Entropy at 300 K: calculated and measured

### chalcopyrite CdGeP2 (I-42d)
| source | value | notes |
|---|---|---|
| lab | 135.6 J/(mol K) | standard entropy |
| DFT-PBEsol | 121.7 J/(K mol CdGeP2) | calculated |
| DFT-r2SCAN | 119.6 J/(K mol CdGeP2) | calculated |
| PET-OMAD-S (machine-learned potential) | 123.1 J/(K mol CdGeP2) | calculated |

### CrSi2 (P6422)
| source | value | notes |
|---|---|---|
| lab | 58.6 J/(mol K) | standard entropy, 298 K |
| lab | 13.96 cal/(mol K) | standard entropy, 298 K |
| PET-OMAD-S (machine-learned potential) | 53.79 J/(K mol CrSi2) | calculated |
| DFT-PBEsol | 52.14 J/(K mol CrSi2) | calculated |

### TlCu2Se2 (I4/mmm)
| source | value | notes |
|---|---|---|
| lab | 216.2 J/(mol K) | standard entropy, 298 K, EMF of cells with a Cu+ solid electrolyte |
| DFT-PBEsol | 227.5 J/(K mol TlCu2Se2) | calculated |

### hexagonal K3Bi (P63/mmc)
| source | value | notes |
|---|---|---|
| lab | 198 J/(mol K) | standard entropy, 298 K |
| DFT-PBEsol | 215.1 J/(K mol K3Bi) | calculated |
| PET-OMAD-S (machine-learned potential) | 214 J/(K mol K3Bi) | calculated |

### AlB2-type ZrB2
| source | value | notes |
|---|---|---|
| lab | 35.94 J/(mol K) | standard entropy, 298.15 K, adiabatic calorimetry |
| lab | 35.9 J/(mol K) | standard entropy, 298 K |
| DFT (LDA) | 34.65 J/(K mol ZrB2) | calculated |
| DFT-r2SCAN | 35.46 J/(K mol ZrB2) | calculated |
| DFT-PBE | 36.42 J/(K mol ZrB2) | calculated |

### cotunnite-type PbBr2 (Pnma)
| source | value | notes |
|---|---|---|
| lab | 161.5 J/(mol K) | standard entropy, orthorhombic, 298 K |
| lab | 161.1 J/(mol K) | standard entropy, 298 K |
| DFT-PBEsol | 156.5 J/(K mol PbBr2) | calculated |
| PET-OMAD-S (machine-learned potential) | 159.8 J/(K mol PbBr2) | calculated |
| DFT-r2SCAN | 159.3 J/(K mol PbBr2) | calculated |

### pyrite FeS2
| source | value | notes |
|---|---|---|
| lab | 52.9 J/(mol K) | standard entropy, pyrite, 298 K |
| lab | 53 J/(mol K) | standard entropy, β, cubic |
| lab | 52.93 J/(mol K) | standard entropy, pyrite, 298.15 K |
| lab | 53.14 J/(mol K) | standard entropy, 298 K |
| DFT-PBEsol | 49.77 J/(K mol FeS2) | calculated |
| PET-OMAD-S (machine-learned potential) | 52.65 J/(K mol FeS2) | calculated |

### AgTlS (Pnma)
| source | value | notes |
|---|---|---|
| lab | 136.7 J/(mol K) | standard entropy, 298 K, EMF |
| PET-OMAD-S (machine-learned potential) | 152.1 J/(K mol AgTlS) | calculated |
| DFT-r2SCAN | 154.3 J/(K mol AgTlS) | calculated |
| DFT-PBEsol | 151.6 J/(K mol AgTlS) | calculated |

### rock-salt BaSe (Fm-3m)
| source | value | notes |
|---|---|---|
| lab | 89.6 J/(mol K) | standard entropy, 298 K |
| lab | 91 J/(mol K) | standard entropy, cubic |
| lab | 90.8 J/(mol K) | standard entropy, B1, 298.15 K |
| DFT-r2SCAN | 91.16 J/(K mol BaSe) | calculated |
| DFT-PBE | 93.54 J/(K mol BaSe) | calculated |
| DFT (LDA) | 89.44 J/(K mol BaSe) | calculated |

### rock-salt KBr
| source | value | notes |
|---|---|---|
| lab | 96.41 J/(mol K) | standard entropy, B1, 298 K |
| lab | 95.9 J/(mol K) | standard entropy, cubic, 298 K |
| lab | 23 cal/(mol K) | standard entropy, 298 K |
| DFT-PBE | 99.36 J/(K mol KBr) | calculated |
| DFT-PBEsol | 96.28 J/(K mol KBr) | calculated |
| DFT (LDA) | 91.16 J/(K mol KBr) | calculated |

### CuInTe2 (I-42d)
| source | value | notes |
|---|---|---|
| lab | 180.8 J/(mol K) | standard entropy, 298 K, integrated from measured Cp, low-temperature calorimetry |
| PET-OMAD-S (machine-learned potential) | 175.9 J/(K mol CuInTe2) | calculated |
| DFT-PBEsol | 173.4 J/(K mol CuInTe2) | calculated |

### millerite (NiS) (R3m)
| source | value | notes |
|---|---|---|
| lab | 12.66 cal/(mol K) | standard entropy, γ, 298 K, extrapolated below 51 K, low-temperature calorimetry |
| lab | 53 J/(mol K) | standard entropy, 298.15 K, evaluated compilation |
| lab | 52.992 J/(mol K) | standard entropy, β (rhombohedral), single crystal, 298 K |
| PET-OMAD-S (machine-learned potential) | 50.7 J/(K mol NiS) | calculated |
| DFT-PBEsol | 50.08 J/(K mol NiS) | calculated |